Formula & Space group & Case & Theory & Remark & Result & observed \\
\hline
NH₆B & Pmn2₁ & - & GGA-PBE & - & computed E_gap 6.01 eV & - \\
Sc₃BN & I4mm & - & r²SCAN & - & E_form -0.82 eV/atom & - \\
Sn2P2S6 & Pc & - & r2SCAN+rVV10 & - & computed smallest direct gap 2.26 eV & - \\
Ga₂PSCl & P3m1 & - & HSE06 & - & computed smallest direct gap 1.95 eV & - \\
mu-phase Ta₇Fe₆ & - & (0001)-plane biaxial strain: +1.6% & EAM (force field) & - & average volume per atom 14.7 Å³/atom & - \\
Li₃TaS₄ & I4̄2m & - & r2SCAN+rVV10 & - & density ρ 3.21 g/cm3; ΔE vs. competing phases 48 meV atom⁻¹; cohesive energy per atom 4.53 eV/atom & - \\
Sr₂NiSbO₆ & I4/m & u: 12.0, double counting: following, kelvin: 600 & PBEsol+DMFT at 600 K with U = 12 eV, paramagnetic & - & paramagnetic DMFT band gap 0.0 eV; largest long-time local moment (z component, paramagnetic DMFT) 1.0 μ_B; maximum DMFT instantaneous local moment √⟨m_z²⟩ 1.42 μ_B & - \\
B₂AsSb & P4̄m2 & (001)-plane biaxial strain: +2.4% & GGA-PBEsol & - & single-crystal elastic constant C33 200.1 GPa; single-crystal elastic constant C44 116.4 GPa; strain-induced change in total energy 13.39 meV atom⁻¹; avg. in-plane stress (+ = tension) 5.513 GPa; Poisson's ratio (Hill) 0.142; polycrystalline P-wave velocity 6.447 km s⁻¹ & - \\
Au₂CuIn & P6̄m2 & - & PET-OMAD-S (machine-learned potential) & - & softest optical mode frequency at q = 0 (negative if unstable) 48.26 1/cm & - \\
HgCd2F6 & P-3m1 & - & HSE06 & - & average volume per atom 13.6 Å³/atom & - \\
Na₃PaF₈ (sodium octafluoroprotactinate) & I4/mmm & -1.2% axial strain in the [001] direction & r²SCAN & doubtful: two programs disagree under PBEsol & hole effective mass mh* harmonically averaged over directions 3.010 m₀ & - \\
ZnGaSe₂ & P3m1 & - & r2SCAN+D4 & - & density ρ 5.08 g/cm3; ΔE vs. competing phases 90 meV atom⁻¹ & - \\
zinc-blende beryllium telluride & - & 6 GPa & GGA-PBEsol & - & bulk modulus B0 83 GPa & BeTe (F-43m) at ambient pressure: bulk modulus 66.8 GPa \\
c-boron nitride & - & -3% axial strain in the [110] direction & GGA-PBE & - & average volume per atom 5.8 Å³/atom & unstrained BN (F-43m): volume 5.91 Å³/atom (diffraction) \\
Na2NiF4 & P21/c & element: Na & r²SCAN & - & hull distance of the fully Na-depleted structure 40 meV atom⁻¹ & - \\
Sc₄InN₅ & R3̄m & +2.25% shear, axes [0001] and [11̄00] & GGA-PBEsol & - & computed direct band gap 1.299 eV & - \\
KVMoO6 & P21 & - & r2SCAN+rVV10 & - & average volume per atom 13.5 Å³/atom & - \\
KOsO₃ & R3̄m & - & r2SCAN with spin-orbit coupling, self-consistent & - & magnetic anisotropy energy density K calculated self-consistently with r²SCAN -22.32 MJ/m³; MAE per magnetic atom (r2SCAN, self-consistent) -9.521 meV & - \\
Sr₃SnSe₄ & R3m & - & DD-RSH-CAM with spin-orbit coupling & - & computed E_gap 1.27 eV & - \\
inverse Heusler Fe₂CoGa & - & - & r²SCAN & - & site magnetic moment (max.) 2.79 μ_B; saturation magnetization 1.59 T; magnitude of the spin polarization at the Fermi level 51 %; lowest energy among non-FM spin configurations, referenced to FM 104 meV per magnetic atom & Fe2CoGa (L2_1, Fm-3m): saturation moment per atom 1.27 μB \\
K₂PdSb₂ & Cmcm & - & r²SCAN & - & average volume per atom 31.4 Å³/atom & - \\
YMgPd₂As₂ & P6₃/mmc & - & anisotropic Eliashberg theory in PBEsol & - & superconducting transition temperature from anisotropic Eliashberg theory 3.4 K & - \\
K₂Si₄O₉ (potassium tetrasilicate) & C2 & - & r²SCAN & - & ε_inf 2.19; lowest optical phonon frequency 69 1/cm; highest phonon frequency at Γ with the non-analytical term correction 1238 1/cm; dielectric factor 1/ε∞ − 1/ε0 in the Fröhlich coupling 0.243 & - \\
MgS (magnesium sulphide) & Pm3̄m & - & r²SCAN & - & density ρ 2.21 g/cm3; ΔE vs. competing phases 864 meV atom⁻¹; cohesive energy per atom 3.15 eV/atom; N(EF) 0.54 per eV per atom & MgS (Fm-3m): density 2.68 g/cm³ (pycnometry), cohesive energy 185 kcal/mol, or 4.01 eV per atom (six-coordinate structure) \\
TlBr₃ (thallium tribromide) & R3̄m & - & r2SCAN+rVV10 & - & static k value 36.6 & - \\
Cd₂SnSSe₂ & I4mm & - & GGA-PBEsol & - & average volume per atom 22.8 Å³/atom & - \\
MgCu2-type ZrV₂ & - & - & r²SCAN & - & density ρ 6.28 g/cm3; ΔE vs. competing phases 63 meV atom⁻¹; cohesive energy per atom 4.95 eV/atom; N(EF) 1.42 per eV per atom & density 6.4 g/cm³ \\
CaLa₅PtCu & Amm2 & - & r²SCAN & - & average volume per atom 32.3 Å³/atom & - \\
Cr2VO5 & P-1 & - & PBE+U & - & E_form -2.37 eV/atom & - \\
tellurantimony (antimony tritelluride) & - & sheet, 1 layer thick & PBE+D3(BJ) & - & cleavage energy Ecl 0.47 J m-2 & - \\
Sc₃Zr & P6₃/mmc & - & GGA-PBE & - & net magnetization 0.00 μB/atom & - \\
Hf₂CuAl & Fm3̄m & - & GGA-PBEsol & - & E_form -0.19 eV/atom & - \\